First-principles data

formula, space group, theory, equilibrium volume at 300 K [A^3/atom], mass density at 300 K [g/cm3], static bulk modulus [GPa], bulk modulus (0 K) [GPa], bulk modulus (300 K) [GPa], heat capacity at constant pressure (T = 300 K) [J/(mol K)], expt.
gamma-InSe, R3m, r2SCAN+rVV10, 29.73, 5.41, 25, 25, 23, 48.2, "density 5.53 g/cm³ (rhombohedral), bulk modulus 35 GPa (3-layer polytype, ultrasonic measurement), heat capacity 49.42 J/(mol K) (298.15 K, adiabatic calorimetry)"
columbite CaNb2O6, -, r²SCAN, 12.72, 4.67, 100, 97, 95, 171.9, "volume 12.41 Å³/atom (diffraction), density 4.79 g/cm³ (fersmite, natural mineral, about 6 wt% rare-earth oxides and 2 wt% TiO2), heat capacity 171.8 J/(mol K) (298.15 K)"
tetragonal La3Ta2N6, I4/mmm, r²SCAN, 15.34, 8.49, 171, 168, 165, 229, "volume 15.38 Å³/atom (293 K, diffraction)"
kesterite Cu2ZnGeS4, I-4, r²SCAN, 18.75, 4.35, 83, 81, 79, 182.4, "Cu2ZnGeS4 (orthorhombic wurtz-stannite, Pmn21): density 4.35 g/cm³ (calculated from X-ray cell)"